Reported measurements

Task: give the experimental result for Na3HSe (cubic antiperovskite, Pm-3m, Z = 1, 300 K, synchrotron powder XRD).
Answer: volume of the unit cell 94.76 Å³

Task: give the experimental result for Mg2Th (C15, Fd-3m, Z = 8, 1073 K).
Answer: volume of the unit cell 633.2 Å³

Q: What volume of the unit cell has been measured for MgPdSb (filled zincblende type, F-43m, Z = 4)?
A: 248 Å³.

Q: What volume of the unit cell has been measured for DyInPd2 (Fm-3m, 16 atoms per cell)?
A: 303.5 Å³.

Task: give the experimental result for Cr3BO6 (Pnma, Z = 4, diffraction).
Answer: volume of the unit cell 365.4 Å³

Task: give the experimental result for Sc2O3 (Ia-3, Z = 16).
Answer: volume of the unit cell 958.6 Å³

Task: give the experimental result for Co3Ag2P4O14 (P-1, Z = 2, diffraction).
Answer: volume of the unit cell 528.9 Å³

Q: What volume of the unit cell has been measured for NaSbO3 (brizziite, R-3, hexagonal axes, Z = 6)?
A: 387.7 Å³.

Q: What volume of the unit cell has been measured for InHg7S6Cl5 (P-1, Z = 2, 293 K, diffraction)?
A: 950.7 Å³.

Q: What volume of the unit cell has been measured for Y2CBr2 (R-3m, hexagonal axes, 15 atoms per cell)?
A: 355.6 Å³.

Q: What volume of the unit cell has been measured for CuAlSe2 (I-42d, 16 atoms per cell)?
A: 343.4 Å³.

Q: What volume of the unit cell has been measured for CuH20C6N4O6 (P-1, Z = 1, 167 K, diffraction)?
A: 310.9 Å³.

Task: give the experimental result for As2Pb2S5 (P21, 72 atoms per cell, diffraction).
Answer: volume of the unit cell 1702 Å³

Q: What volume of the unit cell has been measured for KC (I41/acd, 32 atoms per cell, diffraction)?
A: 831.9 Å³.

Task: give the experimental result for C8H4N (P-1, Z = 2, 103 K, diffraction).
Answer: volume of the unit cell 270 Å³

Task: give the experimental result for NaAlSe2 (C2/c, 64 atoms per cell, diffraction).
Answer: volume of the unit cell 1592 Å³